First-principles data

r2SCAN gives BaPtAl2 (R3m) a length of lattice vector a of 4.396 angstrom, a lattice constant c of 18.29 angstrom, a density of 6.289 g/cm^3 and a mean nearest-neighbor separation of 2.755 angstrom.
PBEsol+DMFT predicts that cubic perovskite SrNbO3 (ε_biax = +1.6% in the (111) plane) has a long-time d-shell moment in the paramagnet (maximum over sites) of 0.189 μ_B, a largest instantaneous d-electron local moment of 1.494 μ_B and a mass enhancement m*/m of 1.220.
r²SCAN+U predicts that Ni(O2)F (C2221) (at 300 K) has a 50% quantile of the κL-weighted phonon frequency distribution of 73 cm-1 and a 90% quantile of the κL-weighted phonon frequency distribution of 245 cm-1.
r²SCAN+rVV10 predicts that Cs3As2Br6Cl3 (P-3m1) has a number of 5p electrons per cesium atom in filled states of 6.0, a cesium 5p band centre (filled states only, valence band top at zero) of -6.96 eV, a number of 4s electrons per arsenic atom in filled states of 1.9, an arsenic 4s band centre (filled states only, valence band top at zero) of -9.64 eV, a number of 4p electrons per arsenic atom in filled states of 2.4 and a number of 4p electrons per bromine atom in filled states of 5.4.
r²SCAN+rVV10 gives ordered Rb0.5K0.5Au2As (I-4) an average Bader volume per Rb atom of 31.5 Å^3, an average Bader volume per K atom of 25.7 Å^3, an average Bader volume per Au atom of 34.0 Å^3 and an average Bader volume per As atom of 27.9 Å^3.
r2SCAN gives a neutral carbon monovacancy (VC) in Ta4Co2C (Fd-3m) (μ_C at the C-rich limit) a formation energy before relaxation of 2.86 eV and a change in net magnetisation of -0.3 μ_B.
r²SCAN+rVV10 predicts that amorphous 74.7SnO2·14.9Al2O3·10.3MgO (remark: a learned potential made the glass) has a constant-volume specific heat (harmonic approximation, 100 K) of 0.163 J/(g K), a constant-volume specific heat (harmonic approximation, 150 K) of 0.257 J/(g K), a constant-volume specific heat (harmonic approximation, 200 K) of 0.334 J/(g K), a constant-volume specific heat (harmonic approximation, 250 K) of 0.394 J/(g K), a constant-volume specific heat (harmonic approximation, 300 K) of 0.438 J/(g K) and a constant-volume specific heat (harmonic approximation, 400 K) of 0.496 J/(g K).
r2SCAN gives Mn2CoSi (P4/nmm) a r2SCAN saturation magnetization μ_0M_s of 0.30 T.
PET-OMAD-S (machine-learned potential) gives Tl2SCl6 (Fm-3m) a heat of formation of -0.60 eV atom⁻¹.
r²SCAN+rVV10 predicts that I41/amd HfSiO4(101) on I-42m Ag2ZnSnS4(103) has a work of separation (WoS) of 1.22 J/m², a minimum atom–atom distance between film and substrate of 2.02 angstrom and an interface dipole of -0.869 eV.
r²SCAN+U predicts that SrNi2TeO6 (R3) (at 600 K) has a lattice thermal conductivity of 2.5 W m-1 K-1, a monoisotopic lattice thermal conductivity of 2.5 W m-1 K-1, a lattice thermal conductivity κL for 100 nm grains of 2.0 W m-1 K-1, a lattice thermal diffusivity αL of 0.76 mm²/s, a constant-volume heat capacity of 3.28 MJ/(m³ K) and a heat-capacity-weighted phonon–phonon linewidth in per cent of frequency of 4.7.
PBEsol predicts that FeNiPt4 (Cmmm) has a spin-resolved plasma frequency (majority channel) of 5.0 eV, a Fermi-level DOS of majority-spin electrons of 0.20 per eV per atom, an electron-phonon coupling strength in the majority-spin channel of 0.13, a spin-resolved λtr for the majority channel of 0.12, a ħω_p (minority spin) of 3.5 eV and a minority-spin density of states at the Fermi level of 0.53 per eV per atom.
r²SCAN+D3(BJ) gives MoSTe (Cm) (+3% uniaxial strain along [010]) a minimum optical phonon frequency ω_min at the Γ point (imaginary modes negative) of 81.64 cm-1.
HSE06 gives CdCuOS (P4/nmm) (remark: doubtful: it relaxed to a cell whose proportions differ from the given one's by over 8%) a minimum optical phonon frequency ω_min at the Γ point (imaginary modes negative) of 15.95 cm-1.
r2SCAN gives Hf2CoRu5B2 (P4/mbm) a number of 2p electrons per boron atom in filled states of 2.5 and a boron 2p band centre (filled states only, Fermi level at zero) of -4.22 eV.
r2SCAN gives Cu2MnInS4 (I-42m) a phonon contribution to the Helmholtz free energy (T = 50 K) of 36 meV atom⁻¹, a phonon contribution to the Helmholtz free energy (T = 100 K) of 32 meV atom⁻¹, a phonon contribution to the Helmholtz free energy (T = 200 K) of 14 meV atom⁻¹, a phonon contribution to the Helmholtz free energy (T = 298 K) of -14 meV atom⁻¹, a phonon contribution to the Helmholtz free energy (T = 600 K) of -142 meV atom⁻¹ and a phonon contribution to the Helmholtz free energy (T = 1000 K) of -371 meV atom⁻¹.
HSE06 predicts that Li3H2F (Immm) has a calculated lowest direct band-gap energy E_dir of 6.229 eV, a reciprocal of the direction-averaged inverse hole effective mass of 0.839 m₀, a modulus of rigidity (Hill average) of 44.90 GPa, an isotropic Young's modulus in the Voigt–Reuss–Hill (VRH) scheme of 102.0 GPa, a Poisson's ratio νH in the Hill approximation of 0.137 and an aggregate compressional wave velocity VP of 8.617 km/s.
r2SCAN gives ErPtBi (F-43m) an imaginary part of the dielectric constant due to interband transitions at 0.5 eV of 13, an imaginary part of the dielectric constant due to interband transitions at 0.75 eV of 11, an imaginary part of the dielectric constant due to interband transitions at 1 eV of 10, an imaginary part of the dielectric constant due to interband transitions at 1.25 eV of 11, an imaginary part of the dielectric constant due to interband transitions at 1.5 eV of 11 and an imaginary part of the dielectric constant due to interband transitions at 2 eV of 19.
r2SCAN predicts that LaNi2GaSn (P4/nmm) has a CIE 1976 lightness of 73, a CIELAB a* of 7, a colour coordinate b* of 3 and a C* value in CIELAB color space of 7.
r²SCAN+rVV10 predicts that Tl2PtBr2Cl4 (I4/mmm) has a heat of formation of -0.92 eV atom⁻¹.
r²SCAN+rVV10 gives Ba6AsP2O (P21/c) an average volume per atom of 33.9 Å³/atom.
Boltzmann equation in the hybrid HSE06 gives AgGe3Te4 (Pm) (remark: without scattering by electrons; metallic, and in good metals electrons carry most of the heat; the lattice part leaves out scattering by electrons, so may be too high) a ratio of maximum to minimum directional lattice thermal conductivity at 300 K from the Boltzmann transport equation with HSE06 of 2.12, a phonon thermal conductivity κph in the direction where it is lowest, from the Boltzmann equation with HSE06 at 300 K of 0.53 W m-1 K-1 and a directionally averaged HSE06 κL at 300 K of 0.847 W m-1 K-1.
r2SCAN predicts that RbPb (I41/acd) has a heat of formation of -0.37 eV atom⁻¹.
GFN1-xTB (tight binding) predicts that WMoSe4 (Cm) (at 4 GPa) has a calculated lowest direct band-gap energy E_dir of 1.314 eV. As measured, WMoSe4 (alloy, P63/mmc) at ambient pressure has a smallest direct gap of 1.56 eV (optical absorption at room temperature).
HSE06 gives ordered Sc3Hf0.5Zr0.5O (Cm) a heat of formation of -1.21 eV atom⁻¹.
r2SCAN predicts that Co5Ni4Rh (P1) has an average net Bader charge per Co atom of 0.15 e, an average net Bader charge per Ni atom of -0.07 e and an average net Bader charge per Rh atom of -0.46 e.
PET-MAD-S 1.6 (machine-learned potential) predicts that SrGaAlS4 (P4/nbm) has a modulus of rigidity (Hill average) of 23.06 GPa, an isotropic Young's modulus in the Voigt–Reuss–Hill (VRH) scheme of 57.67 GPa, a stiffness matrix element C11 of 61.71 GPa, a stiffness matrix element C12 of 22.50 GPa, a stiffness matrix element C13 of 18.62 GPa and a stiffness matrix element C33 of 113.5 GPa.
HSE06+BSE predicts that RbY2InS4 (P-6m2) (+1% biaxial strain in the (11-20) plane) has an Eb (lowest direct exciton) of 0.414 eV, an excitation energy of the lowest-lying bright excitonic state of 2.655 eV and a RI at 589 nm (incl. excitons) of 2.820.
r²SCAN+D3(BJ) gives VSn2Se6 (C2/m) a mean density of states in a window of roughly ±0.2 eV centred on EF of 0.326 states/eV per atom, a near-EF spin polarization of 72.44 % and a largest atomic spin magnetic moment of 1.448 μ_B.
HSE06 + spin-orbit coupling predicts that the germanium–GaAs0.0625P0.75Sb0.1875 heterointerface, pseudomorphic on GaAs(110) has a hole barrier from Ge into GaAs0.0625P0.75Sb0.1875 of 0.571 eV, a calculated band gap of Ge of 0.711 eV and a calculated band gap of GaAs0.0625P0.75Sb0.1875 of 1.536 eV.
r2SCAN gives YPt8P2 (C2/m) a magnetization M of 0.00 μ_B/atom.
HSE06 predicts that Ca2PtO4 (Pbam) has an average volume per atom of 12.5 Å³/atom.